Simulation summary

At the HSE level, Mo2TaNbC4 (Pmm2) (on the lattice of Ti2TaNbC4) shows a theoretical bandgap energy of 0.0 eV.

At the HSE level, monoclinic MnPd$_2$F$_8$ (manganese palladium fluoride) (#15) shows a theoretical bandgap energy of 2.1 eV.

At the HSE level, cubic N$_{12}$OP$_6$Zn$_4$ (#217) shows a theoretical bandgap energy of 4.7 eV.

According to r²SCAN, the (11-20) surface of CdZn3S4 (R3m) (7.7 Å film) has a theoretical bandgap energy of 2.7 eV. When Cd0.25Zn0.75S (alloy, P63mc) is measured, the band gap is 3.2 eV (film, optical absorption).

At the r2SCAN+rVV10 level, Li2ZnSnSe4 (Pc) shows a theoretical bandgap energy of 2.1 eV. In the lab, Li2ZnSnSe4 (Pc) shows a band gap of 2.0 eV (powder, diffuse reflectance).

According to DD-RSH-CAM, cubic Ba$_2$CdH$_6$ (barium cadmium hydride) (#225) (at the lattice parameters of Ba$_2$MgH$_6$) has a theoretical bandgap energy of 3.0 eV.

At the HSE level, RbKAu2F8 (I-4) shows a theoretical bandgap energy of 4.6 eV.

At the HSE level, TiNb5NiPt (Pmm2) (-0.75% biaxial strain in the (100) plane) shows a theoretical bandgap energy of 0.0 eV.

According to r2SCAN+rVV10, hexagonal KWO$_3$ (potassium tungsten oxide) (#194) has a theoretical bandgap energy of 0.0 eV.

According to HSE, triclinic C$_{10}$H$_7$Br$_3$N$_2$O (#2) has a theoretical bandgap energy of 3.1 eV.

According to HSE, monoclinic K$_2$CdCl$_4$ (potassium cadmium chloride) (#12) has a theoretical bandgap energy of 5.1 eV.

At the HSE06+D3(BJ) level, CdI2-type HfS$_2$ shows a theoretical bandgap energy of 1.8 eV. Measurements on it find a band gap of 1.96 eV.

At the GW (G0W0@HSE06) level, OII-HfO$_2$ (uniaxial strain ε = -1% along [010]) shows a theoretical bandgap energy of 5.1 eV. In the lab, unstrained HfO2 (P21/c) shows a band gap of 5.9 eV.

At the HSE level, monoclinic Lu$_2$Mo$_4$O$_{15}$ (lutetium molybdenum oxide) (#14) shows a theoretical bandgap energy of 4.9 eV.

According to HSE, trigonal Ir$_2$Ga$_2$Si (iridium gallium silicide) (#164) has a theoretical bandgap energy of 0.0 eV.

At the r²SCAN level, monoclinic intermetallic CaLaCo$_2$Al$_4$ (#11) shows a theoretical bandgap energy of 0.0 eV.

According to HSE, triclinic Lu$_2$ScAuO$_6$ (lutetium scandium gold oxide) (#2) (at the lattice parameters of Lu$_2$ScCuO$_6$) has a theoretical bandgap energy of 3.7 eV.

According to HSE, tetragonal Cu$_3$NbTe$_4$ (copper niobium telluride) (#121) has a theoretical bandgap energy of 0.4 eV.

At the HISS+SOC level, monoclinic Pb$_4$SSe$_2$Te (#8) (uniaxial strain ε = +1% along [001]) (remark: doubtful: the k-points may have missed a band edge, or a crossing of bands) shows a theoretical bandgap energy of 0.7 eV.

At the r2SCAN+rVV10 level, the (10-10) surface of Ni3In2 (P63/mmc) (9.0 Å film) shows a theoretical bandgap energy of 0.0 eV.

According to LDA, the (11-20) surface of LiLuTe2 (R-3m) (18.9 Å film) has a theoretical bandgap energy of 1.0 eV.

At the GGA-PBEsol level, trigonal Cs$_2$InScS$_4$ (cesium indium scandium sulfide) (#164) shows a theoretical bandgap energy of 1.8 eV.

According to HSE, β-Na$_2$S$_2$ has a theoretical bandgap energy of 2.4 eV.

At the r2SCAN+D3(BJ) level, monoclinic Hf$_2$PtSe$_3$Te$_3$ (#8) shows a theoretical bandgap energy of 0.4 eV.